Within HSE06, electrons in HoIrSi3 [I4mm] is found to have a Seebeck coefficient (1e+18 cm⁻³ doping, 900 K) of 4 uV/K, a Seebeck coefficient (1e+19 cm⁻³ doping, 900 K) of 4 uV/K, a Seebeck coefficient (1e+20 cm⁻³ doping, 900 K) of 4 uV/K and a Seebeck coefficient (1e+21 cm⁻³ doping, 900 K) of 4 uV/K.
Within r2SCAN+U, orthorhombic MoCa<sub>2</sub>O<sub>4</sub> [Pbca] (T/K = 600) is found to have a 50% thermal conductivity accumulation frequency of 79 cm⁻¹ and a 90% thermal conductivity accumulation frequency of 229 cm⁻¹.
Within r2SCAN, orthorhombic AgSc<sub>2</sub>S [Cmcm] is found to have a rigidity modulus of 34.8 GPa, a modulus of elasticity in tension of 92.9 GPa, a negative ratio of transverse to axial strain of 0.33, a density of 4.94 g/cm³ and an incompressibility K of 93.6 GPa.
Within r2SCAN, trigonal Zr<sub>2</sub>N<sub>2</sub>S [P-3m1] (T/K = 300) is found to have a median phonon group velocity (heat-carrying modes, minimum-κ direction) of 2.4 km s⁻¹ and a κ-weighted median phonon lifetime for transport along the least conductive direction of 12 ps.
Within r2SCAN, from the Fermi surface, cubic In<sub>2</sub>LiS<sub>4</sub> [Fd-3m] is found to have an average plasma frequency ω<sub>p</sub> of 1.52 eV.
Within r2SCAN+U, YbCoB5O10 [P21/c] is found to have a hole effective mass along the b axis of 28 m_e and a hole effective mass at 9° from the c axis of 33 m_e.
Within r2SCAN+rVV10, trigonal Bi<sub>2</sub>PuLi<sub>2</sub>Na [P-3m1] is found to have a formation energy of -0.67 eV atom⁻¹.
hexagonal MnScSi [P-62m] was studied in r2SCAN, where its partial DOS of Sc 3d states at E<sub>F</sub> per eV and Sc atom equals 0.69, its partial DOS of Mn 3d states at E<sub>F</sub> per eV and Mn atom equals 0.70 and its partial DOS of Si 3p states at E<sub>F</sub> per eV and Si atom equals 0.10.
La2NiPtO6 [P21/c] was studied in r2SCAN+U, where its V<sub>zz</sub>(La) equals -11.4 ×10²¹ V/m², its η of the EFG at La equals 0.40, its La quadrupolar coupling constant C<sub>Q</sub> (absolute value) equals 57.0 MHz, its highest ν<sub>NQR</sub>(La) equals 12.0 MHz, its V<sub>zz</sub>(Ni) equals -0.64 ×10²¹ V/m² and its η of the EFG at Ni equals 0.46.
hexagonal ZnMgY [P-62m] was studied in r2SCAN, where its formation energy equals -0.32 eV atom⁻¹.
Within MACE-MPA-0 (machine-learned potential), orthorhombic NiB [Pnma] is found to have a formation energy of -0.25 eV atom⁻¹. As measured, NiB (Cmcm) has a formation enthalpy of -46 kJ/mol (quoted from thermochemical reference data).
hexagonal Ru<sub>3</sub>Hf<sub>3</sub>GeSi<sub>2</sub> [P-62m] was studied in r2SCAN, where its imaginary part of the interband dielectric function at 0.5 eV equals 21, its imaginary part of the interband dielectric function at 0.75 eV equals 26, its imaginary part of the interband dielectric function at 1 eV equals 28, its imaginary part of the interband dielectric function at 1.25 eV equals 21, its imaginary part of the interband dielectric function at 1.5 eV equals 18 and its imaginary part of the interband dielectric function at 2 eV equals 22.
Within r2SCAN, Ag3Zn7Ga [P3m1] is found to have an imaginary part of the interband dielectric function at 3 eV of 9.0 and an imaginary part of the interband dielectric function at 5 eV of 2.4.
monoclinic Tm<sub>2</sub>SmNa<sub>3</sub>Se<sub>6</sub> [C2/m] was studied in HSE06 (remark: 4f levels left out), where its calculated band gap E<sub>g</sub> equals 2.63 eV.
Within r2SCAN, orthorhombic ordered Ba<sub>0.5</sub>Sr<sub>0.5</sub>Zn<sub>2</sub> [Imm2] is found to have a second-order elastic constant C<sub>44</sub> of 12.1 GPa, a second-order elastic constant C<sub>55</sub> of 10.5 GPa and a second-order elastic constant C<sub>66</sub> of 5.3 GPa.
Within r2SCAN+rVV10, amorphous Al-Mg-O (cation ratio Al:Mg = 51:49) (remark: a learned potential made the glass) is found to have a harmonic phonon specific heat at 500 K of 1.05 J g⁻¹ K⁻¹ and a harmonic phonon specific heat at 600 K of 1.10 J g⁻¹ K⁻¹.